* orthorhombic hafnium titanate (#47), +1.5% uniaxial strain along [010], other dimensions held: rSCAN hole eff. mass (directional harmonic avg.) 2.253 mₑ, strain-induced change in total energy 3.492 meV atom⁻¹, axial stress under uniaxial loading (tensile positive) 6.840 GPa
* orthorhombic chromium(III) vanadate (#63), +2.4% biaxial strain in the (010) plane, other dimensions held: PBEsol (remark: not the ground state) hole eff. mass (directional harmonic avg.) 1.837 mₑ, largest local magnetic moment (spin contribution) 2.697 μB, strain-induced change in total energy 10.52 meV atom⁻¹, average in-plane normal stress (+ tensile, − compressive) 6.387 GPa [experiment: unstrained CrVO4 (Cmcm): ordered moment 2.1 μB (powder, for Cr, 4.2 K, low-resolution neutron diffraction)]
* orthorhombic Sn3SiO8 (#65), +2% biaxial strain in the (100) plane: PBE hole eff. mass (directional harmonic avg.) 1.642 mₑ, average in-plane normal stress (+ tensile, − compressive) 8.871 GPa
* hexagonal hafnium(IV) silicate (#187), -4.5% biaxial strain in the (0001) plane, other dimensions held: PBEsol hole eff. mass (directional harmonic avg.) 1.851 mₑ, strain-induced change in total energy 78.62 meV atom⁻¹, average in-plane normal stress (+ tensile, − compressive) -12.83 GPa
* trigonal AlBP2 (#156), +1% biaxial strain in the (11-20) plane, other dimensions held: PBE hole eff. mass (directional harmonic avg.) 0.407 mₑ, strain-induced change in total energy 2.727 meV atom⁻¹, average in-plane normal stress (+ tensile, − compressive) 2.714 GPa
* hexagonal boron nitride, -2.25% biaxial strain in the (0001) plane: LDA (remark: doubtful) hole eff. mass (directional harmonic avg.) 0.865 mₑ
* CuAu-ordered InGaP2 (#115): PBE hole eff. mass (directional harmonic avg.) 0.142 mₑ
* BaSr2Sn3O9 (P4/mmm): optB88-vdW hole eff. mass (directional harmonic avg.) 1.364 mₑ
* cubic strontium dichloride: PBE hole eff. mass (directional harmonic avg.) 1.117 mₑ
* cubic sodium monoxide (#225), -2% uniaxial strain along [001]: PBE (remark: doubtful) hole eff. mass (directional harmonic avg.) 1.374 mₑ
* cubic Al4SbAs3 (#215): PBEsol hole eff. mass (directional harmonic avg.) 0.196 mₑ, shear modulus (VRH average) 36.03 GPa, polycrystalline Young's modulus (Hill) 91.56 GPa, maximum phonon frequency at Γ (simulation cell) 382.0 cm^-1, alloy formation enthalpy from the F-43m parent compounds AlAs and AlSb 27.39 meV atom⁻¹, Hill-averaged Poisson ratio 0.271
* tetragonal AlB2N2P (#119), -1.2% biaxial strain in the (001) plane: r²SCAN hole eff. mass (directional harmonic avg.) 0.364 mₑ
* B4 zinc monoxide, +2.4% biaxial strain in the (0001) plane: PBEsol hole eff. mass (directional harmonic avg.) 0.379 mₑ, strain-induced change in total energy 8.727 meV atom⁻¹, average in-plane normal stress (+ tensile, − compressive) 4.931 GPa [experiment: unstrained ZnO (wurtzite, P63mc): hole mass 0.59 m_e]
* tetragonal KInTe2 (#140), on the lattice of TlInTe2: r2SCAN+rVV10 hole eff. mass (directional harmonic avg.) 0.562 mₑ
* trigonal BaMg2Sb2 (#164): LDA hole eff. mass (directional harmonic avg.) 0.214 mₑ
* beta-carborundum: GFN1-xTB (tight binding) hole eff. mass (directional harmonic avg.) 0.724 mₑ [experiment: hole mass 0.45 m_e (3C)]
* tetragonal Sc2InN3 (#139): PBEsol (remark: doubtful) hole eff. mass (directional harmonic avg.) 0.368 mₑ
* HgCdSSe (P3m1): r2SCAN+D3(BJ) hole eff. mass (directional harmonic avg.) 0.130 mₑ
* triclinic Re2O4Cl5 (#1), -0.75% biaxial strain in the (001) plane: PBEsol (remark: doubtful) hole eff. mass (directional harmonic avg.) 5.368 mₑ
* tetragonal Sc3AlN4 (#139), +1% biaxial strain in the (001) plane, other dimensions held: LAK hole eff. mass (directional harmonic avg.) 0.379 mₑ
* rock salt strontium monoselenide, +0.75% uniaxial strain along [001]: WC hole eff. mass (directional harmonic avg.) 0.405 mₑ
* monoclinic In3AlN4 (#8), +1.5% biaxial strain in the (001) plane: r²SCAN hole eff. mass (directional harmonic avg.) 0.318 mₑ, strain-induced change in total energy 4.621 meV atom⁻¹, average in-plane normal stress (+ tensile, − compressive) 3.586 GPa
* wurtzite boron monophosphide: PBE hole eff. mass (directional harmonic avg.) 0.365 mₑ
* HgZn3Te4 (P3m1): GLLB-SC hole eff. mass (directional harmonic avg.) 0.190 mₑ
* tetragonal GeSi4C5 (#82), -1% uniaxial strain along [110]: GFN1-xTB (tight binding) hole eff. mass (directional harmonic avg.) 0.702 mₑ, strain-induced change in total energy 1.053 meV atom⁻¹, axial stress under uniaxial loading (tensile positive) -2.942 GPa
* Lu2In2AlGaN6 (Pm): PBE hole eff. mass (directional harmonic avg.) 0.668 mₑ
* tetragonal NaLiB2O4 (#82), -3.6% uniaxial strain along [110]: PBE (remark: doubtful) hole eff. mass (directional harmonic avg.) 4.088 mₑ
* NaCl-type barium monotelluride: PBEsol hole eff. mass (directional harmonic avg.) 0.353 mₑ, shear modulus (VRH average) 18.08 GPa, polycrystalline Young's modulus (Hill) 45.71 GPa, elastic stiffness c11 79.41 GPa, elastic stiffness c12 8.72 GPa
* P4S5 (P21/m), +1.5% uniaxial strain along [001]: rev-vdW-DF2 (remark: doubtful) hole eff. mass (directional harmonic avg.) 1.571 mₑ
* orthorhombic Ti2SnSiO8 (#47), at 16 GPa: vdW-DF-C09 hole eff. mass (directional harmonic avg.) 1.725 mₑ
* tetragonal Zn2STe (#115), +3.6% biaxial strain in the (001) plane, other dimensions held: TASK hole eff. mass (directional harmonic avg.) 0.339 mₑ
* orthorhombic BePbF4 (#62), at 2 GPa: r²SCAN (remark: doubtful) hole eff. mass (directional harmonic avg.) 4.211 mₑ